DFT results

1. LiNiB (space group P2$_{1}$/c): r2SCAN meta-GGA ΔH$_{f}$ -0.35 eV atom⁻¹
2. Sr$_{3}$PoO$_{6}$ (space group P2$_{1}$/c): r2SCAN meta-GGA minimum polonium–oxygen bond distance d$_{min}$ 2.04 Å, minimum strontium–oxygen bond distance d$_{min}$ 2.42 Å
3. Zr$_{10}$CrSb$_{5}$ (space group I422): r2SCAN meta-GGA zz component of the Cr electric-field-gradient tensor in its principal axis system 3.99 ×10²¹ V/m², η of the EFG at Cr 0.00, Cr quadrupolar coupling constant C$_{Q}$ (absolute value) 14.5 MHz, maximum chromium nuclear quadrupole resonance (NQR) frequency 7.23 MHz
4. YLuNb2O8 (space group C2), 1 + 1 superlattice: r2SCAN meta-GGA (remark: doubtful) electron effective mass m* 1.69 m₀
5. MgIn$_{2}$CrF$_{6}$ (space group I4/mmm): r²SCAN+U N$_{v}$ at 300 K 7.4e+20 cm⁻³, spacing between the uppermost valence band and the next one of like spin 0.98 eV, absolute VBM↑–VBM↓ separation 1.51 eV
6. HfMo(1 0 0) slab (space group Pm$\bar{3}$m): r2SCAN meta-GGA γ$_{surf}$ 2.09 J/m2
7. orthorhombic LISe: r²SCAN and r²SCAN+rVV10 static k value 8.1; vs measured: static permittivity = 8.5 (orthorhombic)
8. β-sodium tetrahydroborate (space group P4$_{2}$/nmc): PBE+D3 ΔH$_{f}$ -0.36 eV atom⁻¹; vs measured: NaBH4 (Fm-3m): formation enthalpy = -183 kJ/mol, or -0.316 eV/atom (298 K)
9. Ni$_{2}$CuAl (space group Fm$\bar{3}$m): MS-B86bl ΔH$_{f}$ -0.38 eV atom⁻¹; vs measured: Ni2CuAl (alloy, Pm-3m): formation enthalpy = -155.6 kJ/mol (high-temperature direct reaction calorimetry)
10. FeSbSe (space group Pmn2$_{1}$): r2SCAN meta-GGA net spin moment 0.00 Bohr magnetons per atom
11. NASICON-type trilithium diindium tris(phosphate) (space group R$\bar{3}$), hole-type charge carriers: HSE06 + spin-orbit coupling (remark: The holes are so heavy that they may hop rather than move in bands, which the calculation assumes) maximum power factor per unit relaxation time (PF/τ) at 300 K 5.8 ×10¹⁰ W/(m K² s), maximum power factor per unit relaxation time (PF/τ) at 600 K 6.2 ×10¹⁰ W/(m K² s), maximum power factor per unit relaxation time (PF/τ) at 900 K 6.6 ×10¹⁰ W/(m K² s)
12. BAl$_{4}$As$_{4}$Sb (space group Imm2): r2SCAN meta-GGA isotropic aggregate V$_{S}$ 3.356 km/s, Debye temperature from elastic wave velocities 394.9 K
13. ordered Mg$_{0.25}$Zn$_{0.75}$O (space group R$\bar{3}$m): HSE06 hybrid DFT calculated band gap E$_{g}$ 3.36 eV; vs measured: Mg0.25Zn0.75O (alloy, wurtzite, P63mc): band gap = 3.8 eV (film, 300 K, optical absorption)
14. calcium dioxide (space group C2/c), N incorporated on the O sublattice, host decomposition products as atomic reservoirs: r²SCAN with HSE06 band edges ΔE$_{f}$(q = +1) with the Fermi energy at the VBM 3.05 eV, ΔE$_{f}$(q = 0) with the Fermi energy at the VBM 4.73 eV, ΔE$_{f}$(q = -1) with the Fermi energy at the VBM 7.58 eV
15. NaTlFe$_{2}$Br$_{8}$ (space group C2/m): r²SCAN+U+rVV10 elastic stiffness C44 8.9 GPa, elastic stiffness C55 3.9 GPa, elastic stiffness C66 3.5 GPa, elastic stiffness C15 -1.1 GPa, elastic stiffness C25 -1.4 GPa, elastic stiffness C35 -1.5 GPa
16. AlSn$_{2}$Se$_{5}$F (space group P2/m): r²SCAN+rVV10 net spin moment 0.00 Bohr magnetons per atom